Sc4ZnGaO in No. 63 by r2SCAN meta-GGA => hyperbolic bandwidth 0.00 eV, ⟨ε2^inter⟩ (800–2500 nm) 34
Bi2MoO6 in No. 29 by r2SCAN+rVV10 => volume per atom 13.5 Å3/atom; vs experiment: volume 13.59 Å³/atom (diffraction)
HgMoO4 in P2/c by AM05 => me* 0.92 m₀
Li3VO4 in P2/c, on the lattice of Li3NbO4 by r2SCAN meta-GGA => me* 3.45 m₀
InAl3N2As2 in No. 156, [1-100]–[11-20] shear strain: +3.6% by MACE-MPA-0 (machine-learned potential) => lowest zone-center optical phonon frequency (negative if imaginary) 58.58 cm^-1
body-centered cubic Ge in No. 229 by r2SCAN meta-GGA => density of states within about 0.2 eV of the Fermi energy 0.481 states/eV per atom, mean Fermi speed 16.20 10⁵ m/s
Ba2TiVS6 in P-3m1 by r2SCAN meta-GGA => Weiss constant θ -159 K
MgZnS2 in P-4m2, Mg vacancy, in the growth that favours it most by r2SCAN with HSE06 band edges (remark: further charges may be stable) => defect formation energy at mid-gap 1.77 eV